Compound & Symmetry & Case & experiment & Method & Remark & Result \\
\hline
tetragonal Mg$_{2}$CuGaSe$_{4}$ & I-4 & external pressure of 6 GPa & - & DD-r2SCANH & - & absorption edge at α = 10 μm⁻¹ 3.680 eV; reflectivity R(λ = 589 nm) 17.52 %; n(589 nm) 2.440; extinction coefficient at 589 nm 0.000; n(193 nm) 2.609; extinction coefficient at 193 nm 1.258 \\
orthorhombic Ag$_{2}$SiSeS$_{2}$ & Cmc2$_{1}$ & - & - & r2SCAN+rVV10 & - & calculated density 4.84 g/cm³; ΔE vs. competing phases 45 meV atom⁻¹; cohesive energy per atom 3.73 eV atom⁻¹ \\
orthorhombic SrSnO$_{3}$ (strontium tin oxide) & Cmcm & - & - & r²SCAN & - & maximum phonon frequency at Γ (simulation cell) 679.2 1/cm \\
monoclinic BaBi$_{2}$Ga$_{2}$O$_{7}$ & C2 & absolute temperature 300 K & - & r²SCAN & - & κ$_{L}$ 1.5 W/m·K; κ$_{lat}$ without phonon-isotope scattering 1.5 W/m·K; lattice thermal conductivity κ$_{L}$ for 100 nm grains 1.2 W/m·K; phonon thermal diffusivity D$_{ph}$ 0.79 mm²/s; isochoric volumetric heat capacity 1.86 MJ/(m³ K); heat-capacity-weighted anharmonic phonon linewidth as a percentage of frequency 3.2 \\
trigonal NaTlIrF$_{6}$ & P-31c & - & - & r²SCAN & - & E above hull 29 meV atom⁻¹; cohesive energy per atom 3.82 eV atom⁻¹; calculated density 5.41 g/cm³; SOC-corrected formation energy -2.103 eV atom⁻¹ \\
delafossite copper tantalum nitride & R-3m & - & - & r²SCAN & - & highest polar LO phonon frequency 708 1/cm \\
half-Heusler TiPdSn & F-43m & - & - & r²SCAN & - & effective e$_{33}$ along the optimum direction 0.32 C/m2; largest longitudinal piezoelectric modulus d 2.5 pC/N; maximum shear piezoelectric charge constant 4.3 pC/N; absolute hydrostatic piezoelectric constant d$_{h}$ 0.0 pC/N; largest longitudinal open-circuit electric field per unit uniaxial stress 10.3 mV m/N; largest electromechanical coupling k_t² 0.2 % \\
orthorhombic MgB$_{2}$C$_{2}$ & Pnnm & external pressure of 5 GPa & - & GGA-PBEsol & - & lowest zone-centre optic mode frequency (negative when imaginary) 154.1 1/cm; κ$_{l}$,avg (300 K) 52.88 W/m·K; direction-averaged lattice contribution to the thermal conductivity at 300 K with every element isotopically pure 59.63 W/m·K \\
hexagonal BaIr$_{2}$In$_{9}$ & P6/mmm & - & - & r²SCAN & - & zz component of the Ba electric-field-gradient tensor in its principal axis system -0.65 ×10²¹ V/m²; asymmetry parameter of the electric field gradient at Ba 0.00; magnitude of C$_{Q}$(Ba) 3.72 MHz; highest nuclear quadrupole resonance frequency of barium 1.86 MHz \\
tetragonal Mn$_{4}$NiGa$_{5}$ & P4/mmm & - & - & PBEsol+DMFT & - & calculated band gap 0.0 eV \\
YRh2 & P63/mmc & - & YRh2 (Fd-3m): formation enthalpy -196.2 kJ/mol (powder, direct synthesis calorimetry at 1473 K) & r²SCAN & - & heat of formation -0.7 eV atom⁻¹ \\
monoclinic Ag$_{3}$Ga(PO$_{4}$)$_{2}$ & C2/m & p-type transport & - & r2SCAN + SOC & - & peak τ-scaled power factor σS²/τ at 300 K 15 ×10¹⁰ W/(m K² s); peak τ-scaled power factor σS²/τ at 600 K 14 ×10¹⁰ W/(m K² s); peak τ-scaled power factor σS²/τ at 900 K 12 ×10¹⁰ W/(m K² s) \\
Ni2Co3Te3O16 & Cm & - & - & r2SCAN+U shifted to the HSE06 gap & - & index of refraction for c-polarized light (589 nm) 2.35; refractive index along the a axis at 589 nm 2.81; n (E ∥ b, λ = 589 nm) 3.11 \\
C8H8Cu2N8 & P21/c & O on N's site, site 4e at 0.06 0.2 0.72 & - & r2SCAN+rVV10 with HSE06 band edges & - & zero-phonon line energy E$_{ZPL}$ for capture of a hole by the defect with charge 0 2.39 eV; relaxation energy E$_{rel}$ (hole capture, initial charge 0) 0.70 eV; mean energy of the phonons coupled to hole capture by a centre of charge 0 103 meV; ΔE$_{b}$ (classical, nonradiative hole capture, q = 0) 1.03 eV; emission peak energy for radiative hole capture in charge state 0 1.69 eV; full width at half maximum of the emission band at 300 K for hole capture at charge 0 0.64 eV \\
hexagonal Cu$_{7}$P$_{12}$S$_{9}$Br$_{7}$ & P6$_{3}$mc & - & - & r²SCAN & - & B/G 2.00; longitudinal wave speed c$_{L}$ 3.49 km/s; transverse sound velocity 1.91 km/s; mean sound velocity v$_{m}$ 2.13 km/s; Debye temperature 224 K; minimum lattice thermal conductivity κ$_{min}$ 0.51 W/m·K \\
monoclinic La$_{2}$Mg$_{3}$Ni$_{2}$Ga & Cm & - & - & r²SCAN & - & DOS at the Fermi level 0.41 per eV per atom \\
cubic Sc$_{4}$N$_{3}$ & Pm-3m & - & - & GGA-PBEsol & - & Poisson's ratio (Voigt–Reuss–Hill average) 0.198; speed of sound (longitudinal, polycrystalline) 9.212 km/s; isotropic aggregate V$_{S}$ 5.652 km/s; Debye temperature from elastic wave velocities 795.2 K \\
cubic VIrCoSn & F-43m & - & - & RPA@PBEsol & doubtful: it includes the strain energy of another functional's geometry & heat of formation -0.2 eV atom⁻¹ \\
tetragonal Rh$_{2}$PdSn$_{2}$ & P4/mbm & - & - & r²SCAN & - & minimum Rh–Sn interatomic distance 2.64 Å; minimum Pd–Sn interatomic distance 2.83 Å \\
monoclinic PdRuO$_{2}$ & P2$_{1}$/m & - & - & r²SCAN & - & B$_{0}$ 185 GPa \\
hexagonal HfTi$_{5}$Sn$_{3}$ & P6$_{3}$/mcm & - & - & r²SCAN & - & minimum Ti–Sn interatomic distance 2.73 Å; distance between nearest hafnium atoms 2.85 Å; distance between nearest titanium atoms 2.85 Å \\
monoclinic Sc$_{3}$CSe$_{2}$ & C2/m & - & - & r²SCAN & - & lightness (L*) 64; CIELAB a* -7; CIELAB yellow-blue coordinate b* -1; C* (CIELAB color) 7 \\
tetragonal Zr$_{2}$Ni$_{2}$GaSb & I-42d & - & - & r2SCAN + SOC & - & hole-band spin splitting 6 meV; spin splitting of the conduction band 0.00 meV; spin-splitting coefficient α$_{CB}$ 0.09 eV Å \\
ZnSe (110) (F-43m)/CuInSe$_{2}$ (110) (I-42d) junction & - & - & the interface of ZnSe with CuInSe2: conduction band offset 0.84 eV (ZnSe's edge is the higher, from XPS valence offset and band gaps); the interface of ZnSe with CuInSe2 (chalcopyrite): valence band offset 0.7 eV (in size, XPS) & r2SCAN+rVV10 with HSE06 band edges & - & valence band step from CuInSe$_{2}$ to ZnSe -0.634 eV; conduction band step from CuInSe$_{2}$ to ZnSe 0.966 eV \\
monoclinic SrPb$_{5}$Te$_{6}$ & C2/m & +3% (001) biaxial strain & - & MACE-MPA-0 (machine-learned potential) & - & atomic volume 37 A^3/atom \\
orthorhombic Sc$_{14}$HfAl & Amm2 & - & - & r²SCAN & - & total spin moment M$_{spin}$ with spin–orbit coupling (SOC) 1.38 μB per formula unit \\
orthorhombic MgZnSe$_{2}$ & Pmn2$_{1}$ & (110) face, top layer MgZnSe$_{2}$, then MgZnSe$_{2}$, from the bulk band edges & - & HSE & - & surface ionization energy 6.6 eV \\
AlN (aluminium nitride) & - & silver replacing aluminum & - & r2SCAN with HSE06 band edges & - & acceptor ionization energy (0/-) 1.98 eV; (0/-) CTL below the CBM 3.62 eV; (-/2-) CTL above the VBM 2.77 eV; (-/2-) CTL below the CBM 2.83 eV \\
monoclinic Pt$_{3}$BBi & C2/m & - & - & r²SCAN & - & interband ε$_{2}$ averaged over 800–2500 nm 44 \\
monoclinic Sb$_{2}$STe$_{2}$ & Cm & external pressure of 4.5 GPa & - & PET-OMAD-S+D3(BJ) (machine-learned potential) & - & atomic volume 24 A^3/atom \\
tetragonal Cu$_{2}$MgSnTe$_{4}$ & I-42m & lithium replacing magnesium, at the allowed chemical potentials that minimize its formation energy & - & r2SCAN+rVV10 with HSE06 band edges & - & defect formation energy E^f for a mid-gap Fermi level 0.02 eV \\
IrCs$_2$I$_2$Cl$_4$ & No. 139 & - & - & r²SCAN & - & spin-wave bandwidth 132 meV \\